DFT results

r²SCAN gives wolframite-type MoNiO4 (space group No. 13) (-3% equibiaxial strain in (001)) (remark: not the ground state; without LO-TO splitting) a maximum zone-center phonon frequency (no LO-TO splitting) of 857 1/cm. As measured, unstrained MoNiO4 (P2/c) has a highest zone-centre phonon of 852 cm⁻¹ (polycrystal, 295 K, Raman spectroscopy).

r2SCAN+rVV10 gives ZrGeF6 (space group No. 13) a linear pressure coefficient of Eg of -44.8 meV/GPa, a computed band gap volume deformation potential of 1.46 eV, a computed slope of the minimum direct gap vs. ln(V/V0) of 1.50 eV and a bulk modulus B of 32.5 GPa.

r²SCAN gives HfZnSc2O6 (space group No. 146) an εs of 19.8.

r²SCAN gives TaPt3 (space group P21/m) an intensity reflection coefficient at 450 nm of 54 %, an intensity reflection coefficient at 550 nm of 51 %, an intensity reflection coefficient at 633 nm of 51 % and an intensity reflection coefficient at 650 nm of 51 %.

r2SCAN+rVV10 with HSE06 band edges predicts that a titanium vacancy in TiHf2S6 (space group No. 12) has a (2+/0) defect level above the top of the valence band of 0.35 eV and a (2+/0) defect level below the bottom of the conduction band of 0.95 eV.

r²SCAN gives In2Sc4O9 (space group No. 165) a DOS effective mass md* of the conduction band of 0.52 mₑ, a CB effective density of states at 300 K of 9.4e+18 cm⁻³, an E_CB2 − E_CB1 of 0.46 eV, an effective mass of holes of 4.0 mₑ, a mh* (DOS) of 8.7 mₑ and a VB effective density of states at 300 K of 6.4e+20 cm⁻³.

r²SCAN predicts that Pt8LaCa3 (space group No. 160) has a free-carrier plasma frequency of 4.02 eV, an rms Fermi velocity ⟨v_F²⟩^(1/2) of 3.65 ×10⁵ m/s, a ρ0λ product of 12.2 ×10⁻¹⁶ Ω m², an ωp,min of 3.98 eV, a maximum plasma energy ħω_p of 4.11 eV and a product of bulk resistivity and mean free path (ρ0λ) along the optimal axis of 12.1 ×10⁻¹⁶ Ω m².

HSE06 predicts that K2TaNbO6 (space group Fm-3m) has a computed Eg^dir of 3.126 eV.